First-principles data

1. Cs2PbZnO4 (Pc): r²SCAN G 17 GPa, elastic modulus (E) 45 GPa
2. ordered AgIn<sub>0.5</sub>Ga<sub>0.5</sub>O<sub>2</sub> (#164): r²SCAN G 35.5 GPa, elastic modulus (E) 98.1 GPa, negative ratio of transverse to axial strain 0.38, density ρ 7.23 g/cm³, bulk modulus 134 GPa, Ranganathan–Ostoja-Starzewski anisotropy index 6.8
3. Hf<sub>2</sub>Rh<sub>3</sub>In (#123): r²SCAN unscreened Drude plasma energy 4.64 eV, smallest principal Drude plasma energy ħω_p 1.94 eV, energy of the lowest-lying plasmon 12.48 eV, solar absorptance α<sub>s</sub> (opaque) 48 %, visible light transmittance of a 10 nm film 33 %, hyperbolic window width 0.10 eV
4. ordered IrGa<sub>0.2</sub>Al<sub>0.8</sub> (#123): r²SCAN CIE L* 72, a* coordinate in CIELAB color space 2, color parameter b* 3, C* 4
5. Rb<sub>2</sub>Mg<sub>3</sub>SnAs<sub>4</sub> (#8): r2SCAN+rVV10 mean atoms-in-molecules (AIM) charge on Rb 0.76 e, mean atoms-in-molecules (AIM) charge on Mg 1.59 e, mean atoms-in-molecules (AIM) charge on Sn 0.70 e, mean atoms-in-molecules (AIM) charge on As -1.74 e
6. V<sub>3</sub>O<sub>7</sub>(OH) (#11): r2SCAN+rVV10 shifted to the HSE06 gap direct absorption edge (α = 1 μm⁻¹) 3.56 eV, calculated optical absorption onset relative to E<sub>g</sub> 0.17 eV, direct absorption edge (α = 10 μm⁻¹) 3.59 eV, direct absorption coefficient at 589 nm 0.00 per μm, ideal solar cell efficiency for a 0.5 μm thick absorber with direct absorption only 1.0 %
7. Co<sub>2</sub>NiSn<sub>3</sub>(001) surface (#65): r²SCAN E<sub>ad</sub> (intact H<sub>2</sub>S, r2SCAN) -0.44 eV
8. fluorite-type purple plague, +2% biaxial strain in the (111) plane: LDA volume per atom 18.1 A^3/atom; vs lab value: unstrained AuAl2 (Fm-3m): volume = 18.00 Å³/atom (diffraction)
9. Ba<sub>2</sub>LaBiO<sub>6</sub> (#12): r²SCAN ΔE<sub>hull</sub> 0.0 meV per atom, energy of cohesion 5.33 eV/atom, density ρ 7.00 g/cm³, DFT+SOC formation energy -2.553 eV/atom
10. TiRhPt (#194): OFR2 N(E) within ~0.2 eV of E<sub>F</sub> 0.715 states/eV per atom
11. BaRh<sub>12</sub>B<sub>6</sub> (#166): r²SCAN unscreened Drude plasma energy 3.17 eV, smallest principal Drude plasma energy ħω_p 2.93 eV, energy of the lowest-lying plasmon 23.98 eV, −Re(ε)/Im(ε) at a wavelength of 633 nm 0.18, solar absorptance α<sub>s</sub> (opaque) 38 %, visible light transmittance of a 10 nm film 21 %
12. BeHgTe2 (I-42d): AMSET without the carriers' screening of phonons (r2SCAN's bands fitted to HSE06's, with spin-orbit coupling) POP share of the total hole scattering rate at 600 K (pure crystal) 97 %, p-type power factor anisotropy at 600 K (AMSET, best-axis peak over worst-axis value at the same doping) 1.0, p-type PF_max (AMSET, best axis, 600 K) 11.5 μW/(cm K²), p-type conductivity at p = 10¹⁹ cm⁻³ and 600 K (AMSET) 37 S/cm, hole mobility at p = 10¹⁹ cm⁻³ and 600 K (AMSET) 23 cm²/(V s)
13. ordered Sr<sub>0.5</sub>Ca<sub>0.5</sub>O (#164), 3 + 3 superlattice: GGA-PBEsol static dielectric constant ε<sub>0</sub> 17.7
14. SnV4O12 (C2): r²SCAN V<sub>zz</sub>(Sn) -6.61 ×10²¹ V/m², η<sub>Q</sub>(Sn) 0.10
15. gallium arsenide, boron–silicon defect pair (B<sub>Ga</sub>–Si<sub>As</sub>): r²SCAN (remark: B_Ga–Si_As(-1) can rearrange into a lower defect) binding energy E<sub>b</sub> (B<sub>Ga</sub><sup>0</sup> + Si<sub>As</sub><sup>-</sup> -> (B<sub>Ga</sub>-Si<sub>As</sub>)<sup>-</sup>, > 0 is attractive) 0.27 eV
16. P63/mmc Sc2O2S(0001) on Fm-3m RbH(100): r2SCAN+rVV10 ideal work of separation 0.399 J m-2, minimum distance across the interface d<sub>min</sub> 2.04 Å, interface dipole (ID) 1.73 eV
17. La<sub>4</sub>PdCu<sub>2</sub>Si<sub>3</sub>HCl (#160): r²SCAN density ρ 5.91 g/cm³, decomposition energy ΔE<sub>d</sub> (compound minus competing phases) 16 meV per atom, energy of cohesion 4.75 eV/atom, DOS(E<sub>F</sub>) 0.22 per eV per atom
18. zirconium diselenide (#166), at 300 K: r2SCAN+rVV10 100 × F<sub>cubic</sub>/F<sub>harmonic</sub> at classical thermal displacements 18, 100 × τ<sub>4ph</sub>⁻¹/τ<sub>total</sub>⁻¹ for heat-carrying modes 9, off-diagonal contribution to lattice thermal conductivity in percent 1
19. Ga<sub>27</sub>As<sub>26</sub>N (#1), gallium vacancy, site 1a at 0.52 0.04 0.84: r2SCAN with HSE06 band edges unpaired-electron count n<sub>unp</sub> at a net charge of +1 0.00, unpaired-electron count n<sub>unp</sub> at a net charge of -2 1, unpaired-electron count n<sub>unp</sub> at a net charge of -3 0.00
20. MnAgCuAl (#216), -2% biaxial strain in the (001) plane: LDA orbital magnetic moment of the most magnetic element 0.009 μ_B
21. ordered FeSi<sub>0.5</sub>Ge<sub>0.5</sub> (#123): GGA-PBEsol polycrystalline shear modulus in the Voigt-Reuss-Hill approximation 81.55 GPa, Young's modulus E in the Hill approximation 218.9 GPa, mixing enthalpy with respect to Pm-3m FeSi and Pm-3m FeGe 35.58 meV per atom, ν<sub>VRH</sub> 0.342, isotropic aggregate V<sub>P</sub> 6.526 km s⁻¹, transverse elastic wave velocity in the polycrystal 3.198 km s⁻¹
22. 4H-SiC (P63mc), Sc on Si's site next to a vacancy of C: HSE06 defect magnetic moment μ in the q = +1 state 0 μ_B, defect magnetic moment μ in the q = 0 state 1 μ_B, defect magnetic moment μ in the q = -2 state 1 μ_B
23. Ag<sub>3</sub>PuI<sub>2</sub>Cl<sub>6</sub> (#12): r2SCAN+U 4d-projected local density of states at the Fermi level per eV per silver atom 0.58, 6d-projected local density of states at the Fermi level per eV per plutonium atom 0.076, 5f-projected local density of states at the Fermi level per eV per plutonium atom 0.38, 5p-projected local density of states at the Fermi level per eV per iodine atom 1.18, 3p-projected local density of states at the Fermi level per eV per chlorine atom 0.18
24. orthorhombic CaZrO3 (Pnma): B3LYP ΔE<sub>f</sub> -3.63 eV/atom; vs lab value: formation enthalpy = -1766.9 kJ/mol (perovskite, 298.15 K)